formula, space group, system, experimental value, method, remark, result
rhombohedral LaAlO3, R-3c, -0.5% biaxial strain in the (0001) plane, -, GGA-PBEsol, -, lattice strain perpendicular to the (0001) planes 0.239 %
Yb2Ti2O7, Fd-3m, -, density 7310 kg/m³, r²SCAN, -, density 7.32 g/cm3; energy above the lowest-energy combination of other phases -14 meV atom⁻¹; E_coh 6.47 eV atom⁻¹
GaHSiSr, "P3m1, no. 156", -, -, PET-OMAD-S (machine-learned potential), -, single-crystal elastic constant C44 40.98 GPa; highest phonon frequency at q = 0 for the cell used in the calculation 1092 cm⁻¹; Hill-averaged Poisson ratio 0.203; longitudinal sound speed in the polycrystalline material 4.915 km/s; polycrystalline shear wave velocity 2.999 km/s; elastic-constant Debye temperature T_D 376.0 K
Br₃Sb, "R-3, no. 148", "2D form, 1-layer slab", -, r²SCAN+D3(BJ), -, cleaving energy 0.15 J/m2
SbTe₂Tl, "P-3m1, no. 164", -, -, r²SCAN+rVV10, -, net magnetic moment μ 0.00 Bohr magnetons per atom
ordered K₀.₂₅Na₀.₇₅InO₂, "R-3m, no. 166", -, -, r²SCAN, -, calculated band gap E_g 2.36 eV
PdAu2, I4/mmm, -, -, linear response in r²SCAN, -, λ_ep (r2SCAN) 0.13
CuRhO2, P63/mmc, -, CuRhO2 (R-3m): volume 11.71 Å³/atom (diffraction), r²SCAN, -, mean atomic volume 11.7 Å3/atom
NaPF6, Fm-3m, -, -, r²SCAN, -, E_f -2.95 eV atom⁻¹
PtSiTi, "F-43m, no. 216", at the lattice parameters of HfPtSi, -, DFT-LDA, -, calculated lowest direct band-gap energy E_dir 1.592 eV
C₂CaCdO₆, "R-3, no. 148", -, -, GGA-PBEsol, -, single-crystal elastic constant C13 68.08 GPa; single-crystal elastic constant C33 92.43 GPa; single-crystal elastic constant C44 35.26 GPa; Hill-averaged Poisson ratio 0.337; longitudinal sound speed in the polycrystalline material 5.942 km/s; polycrystalline shear wave velocity 2.944 km/s
Br₆Cu₂Sn, "Cm, no. 8", -, -, r²SCAN+rVV10, -, mean atomic volume 27.2 Å3/atom
B₆CuS₂Si, "C2/m, no. 12", -, -, r²SCAN+rVV10, -, density 3.23 g/cm3; E_coh 5.48 eV atom⁻¹
GaAlO3, R3m, +0.5% biaxial strain in the (0001) plane, -, PET-OMat-S+D3(BJ) (machine-learned potential), -, mean atomic volume 10.5 Å3/atom
RuRhNi2, P3m1, -, -, GGA-PBEsol, -, mean atomic volume 12.1 Å3/atom
gamma-AlTi, -, -, "AlTi (γ, P4/mmm): bulk modulus 110 GPa (298 K)", "PBEsol, Reuss's bound at 300 K", -, Reuss-averaged bulk modulus at 300 K (PBEsol) 116 GPa
Al₂As₂O₇Rb₂, "P-3m1, no. 164", -, -, HSE, -, calculated smallest valence-to-conduction band separation at the same k-point 5.70 eV
zinc-blende SZn, -, "(001) biaxial strain, ε = +1.5%", "unstrained SZn (zincblende, F-43m): electron mass 0.34 m_e (average mass at zone centre)", GGA-PBEsol, -, CBM effective mass 0.17 m_e
WC-type AsTa, -, -, -, rev-vdW-DF2, -, mean atomic volume 17.4 Å3/atom
AsEu₂H₂, "P-3m1, no. 164", -, -, r²SCAN, the magnetic order is undecided, largest site-resolved magnetic moment 6.45 Bohr magnetons; spontaneous magnetization 1.49 T; absolute value of the spin polarization at E_F 100 %; energy of the lowest non-ferromagnetic order relative to the ferromagnetic state 4 meV per magnetic atom
PbCdIn2Te4, C2, -, -, r²SCAN+rVV10, -, net magnetic moment μ 0.00 Bohr magnetons per atom
PdS, P63/mmc, -, -, DFT-LDA, -, wavenumber of the lowest-lying optical phonon at the Brillouin zone centre (negative if imaginary) 96.57 cm⁻¹
CaCeHg₂, "Fm-3m, no. 225", -, -, "PBEsol, Reuss's bound at 300 K", -, Reuss-averaged bulk modulus at 300 K (PBEsol) 51 GPa
Cu₂Na₃O₄, "P2₁/c, no. 14", -, -, r²SCAN, -, density 3.66 g/cm3; energy above the lowest-energy combination of other phases -4 meV atom⁻¹; E_coh 3.71 eV atom⁻¹